Crystal  Space group  System  Method  Remark  Result  experimental value
carbon diselenide  #64  under an applied pressure of 0.5 GPa  HLE16  -  computed VBM–CBM gap 2.60 eV  -
RhGe$_{13}$Si$_{17}$P  #6  -  HSE  -  computed VBM–CBM gap 0.00 eV  -
Mg$_3$IrIn$_3$Ge$_2$  #189  -  r²SCAN  -  maximum ρλ over the transport axes 21.0 ×10⁻¹⁶ Ω m²  -
Zr$_4$V$_3$CrAs$_4$  #6  -  GGA-PBEsol  -  E$_f$ -0.87 eV per atom  -
La$_3$RuBi  #6  -  r²SCAN+rVV10  -  E$_f$ -0.67 eV per atom  -
Mg$_3$PdPt$_2$In$_3$  #189  -  r²SCAN  -  real part of the dielectric function at 633 nm -17; imaginary relative permittivity (2nk) at 633 nm 17  -
Y$_3$ScRu$_4$  #123  -  r²SCAN  -  bare plasma frequency ω$_{pl}$ 6.25 eV; v$_F$,rms 6.58 ×10⁵ m/s; interconnect figure of merit ρλ 8.90 ×10⁻¹⁶ Ω m²; min. plasma freq. 5.54 eV; plasma frequency along the direction where it is highest 6.58 eV; ρλ product along the best axis 8.06 ×10⁻¹⁶ Ω m²  -
ZnAlAsSe  #160  (0001) biaxial strain, ε = -1.5%  r²SCAN  -  elastic strain energy 5.144 meV per atom; average in-plane stress (tensile positive) -2.413 GPa  -
α-tellurium dioxide  #92  (001) biaxial strain, ε = +2%  HSE  -  (001) out-of-plane strain -0.368 %  -
LaRuP$_2$  #11  -  r²SCAN  -  imaginary part of the dielectric constant due to interband transitions at 0.5 eV 27; imaginary part of the dielectric constant due to interband transitions at 0.75 eV 19; imaginary part of the dielectric constant due to interband transitions at 1 eV 14; imaginary part of the dielectric constant due to interband transitions at 1.25 eV 18; imaginary part of the dielectric constant due to interband transitions at 1.5 eV 19; imaginary part of the dielectric constant due to interband transitions at 2 eV 17  -
AlWO$_4$  #12  -  r²SCAN  -  E$_{ST}$ (electron) 0.42 eV; self-trapped electron level depth 1.07 eV  -
SrAl$_3$(BO$_3$)$_4$  #155  -  r²SCAN  -  net magnetic moment μ 0.05 μB per atom  -
CdGeAs2  P-4m2  -  r²SCAN  without LO-TO splitting  highest Γ-point phonon frequency 276 cm-1  CdGeAs2 (I-42d): highest zone-centre phonon = 273.7 cm⁻¹ (room-temperature micro-Raman)
Sb$_{58}$Te$_{42}$ glass  -  -  r²SCAN with HSE06's shift  a learned potential made the glass; this method failed a lab check: Tauc gap, between like materials  computed E$_g$ (Tauc) 0.410 eV  -
Si$_{1-x}$Ge$_x$ (x = 0.9375)/Al$_{0.5}$Ga$_{0.5}$As$_{0.5}$P$_{0.4375}$Sb$_{0.0625}$ on Ge(110)  -  -  HSE06 + spin-orbit coupling  -  valence band discontinuity ΔE$_v$ (positive if higher in Si$_{0.0625}$Ge$_{0.9375}$) 0.887 eV; computed band gap of Si$_{0.0625}$Ge$_{0.9375}$ 0.740 eV; computed band gap of Al$_{0.5}$Ga$_{0.5}$As$_{0.5}$P$_{0.4375}$Sb$_{0.0625}$ 1.84 eV  -
SbNS2Cl6  Immm  -  r²SCAN+rVV10 shifted to the HSE06 gap  -  refractive index in the long-wavelength limit 2.11; ε$_∞$ 4.44; index of refraction n for 589 nm light 2.28; Δn (long-wavelength limit) 0.701; optical birefringence at 589 nm 0.979; lowest photon energy with direct absorption coefficient α$_{dir}$ ≥ 1 μm⁻¹ 3.08 eV  -